According to r²SCAN, Li8Sr2Ga9 (R3) has a V/N of 18.2 A^3/atom. At the r²SCAN level, MnRuH3 (R-3c) shows a largest site-resolved magnetic moment of 3.78 μ_B, a net magnetization of 0.00 T, an absolute spin polarisation at the Fermi level of 0.0 % and a ferromagnetic stabilization energy relative to the lowest competing magnetic order of -148.9 meV per magnetic atom. At the r²SCAN level, LuAu2 (I4/mmm) shows a logarithmic average phonon frequency ω_log in r2SCAN of 9.4 meV and an electron–phonon coupling constant times mean square phonon energy in r2SCAN of 22 meV². According to r²SCAN, of the electrons alone, at long wavelengths, hexagonal perovskite Ba5Ta4O15 has a refr. index of 2.095 and a refractive index anisotropy (Δn) of 0.109. At the r²SCAN+U level, Na3Ni3PtO8 (P-1) shows a V/N of 10.8 A^3/atom. At the r²SCAN level, NpCo2Ge2 (I4/mmm) shows a crystal density of 10.22 g/cm³, a signed distance to the hull of all other phases (positive above) of -45 meV/atom, a cohesive energy Ec of 4.76 eV per atom and a DOS(EF) of 0.51 per eV per atom. At the r²SCAN level, ZrCuGe2 (P4/nmm) shows a V/N of 16.5 A^3/atom. According to PET-MAD-S 1.6+D3(BJ) (machine-learned potential), ordered Ge0.5Si0.5C (P-4m2) has a κl,avg (300 K) of 220.9 W/m·K, a 300 K lattice thermal conductivity (LTC) transverse to the c axis of 229.4 W/m·K, a κph ∥ c at room temperature of 203.9 W/m·K and an orientation-averaged phonon thermal conductivity at room temperature for isotopically pure material of 356.3 W/m·K. At the rSCAN level, Ga2AlP2Sb (Cm) (remark: doubtful: it includes the strain energy of another functional's geometry) shows an E_f of -0.44 eV per atom. According to r²SCAN, NaAlGe (P4/nmm) has an E_f of -0.26 eV per atom. According to MACE-MPA-0+D3(BJ) (machine-learned potential), wurtzite BP (+0.8% (11-20) biaxial strain) has a strain energy per atom of 1.586 meV/atom and an average of the two in-plane principal stresses (tension taken as positive) of 2.738 GPa. In experiments on KIO3 (triclinic, P1), the density is 3.89 g/cm³. At the r²SCAN level, KIO3 (Pna21) shows a crystal density of 3.97 g/cm³, a signed distance to the hull of all other phases (positive above) of -95 meV/atom and a cohesive energy Ec of 3.12 eV per atom. At the r²SCAN, of the electrons alone, at long wavelengths level, β-ZrNI shows a refractive index anisotropy (Δn) of 0.286 and a refr. index of 2.594. At the GGA-PBEsol level, ordered Zr0.5Ti0.5O2 (P21/m) shows a V/N of 18.6 A^3/atom. At the r²SCAN level, Zr3Ru3SiAs2 (P-62m) shows a magnetization M of 0.00 μB/atom. According to r²SCAN, Ca6GaSiN2 (P4/mmm) has a modulus of rigidity (G) of 46 GPa and a Young's modulus of 110 GPa. According to r²SCAN, Ni2SeS (P-6m2) has a magnetization M of 0.00 μB/atom. At the r²SCAN level, C15 TiFe2 (Fd-3m) shows a crystal density of 6.66 g/cm³, a signed distance to the hull of all other phases (positive above) of -64 meV/atom, a cohesive energy Ec of 4.89 eV per atom and a DOS(EF) of 0.70 per eV per atom. At the r²SCAN level, baddeleyite-type TaON shows an E_f of -2.18 eV per atom. At the GGA-PBEsol level, zircon-type YPO4 shows a shear modulus (VRH average) of 63.94 GPa, a polycrystalline Young's modulus (Hill) of 167.5 GPa, a c11 of 271.3 GPa, a c12 of 31.28 GPa, a c13 of 97.68 GPa and a c33 of 364.2 GPa. As measured, KLiTe (P4/nmm) has a volume of 30.12 Å³/atom (diffraction). At the HSEsol level, KLiTe (P4/nmm) shows a V/N of 29.1 A^3/atom. According to r²SCAN+U, LiNiO2 (I41/amd) has a V/N of 8.2 A^3/atom. According to r²SCAN, AcRu3Si2 (P6/mmm) has a crystal density of 9.47 g/cm³, a signed distance to the hull of all other phases (positive above) of 95 meV/atom, a cohesive energy Ec of 5.94 eV per atom and a DOS(EF) of 0.25 per eV per atom. According to r²SCAN, LaLiSi3 (I4mm) has an E_f of -0.34 eV per atom.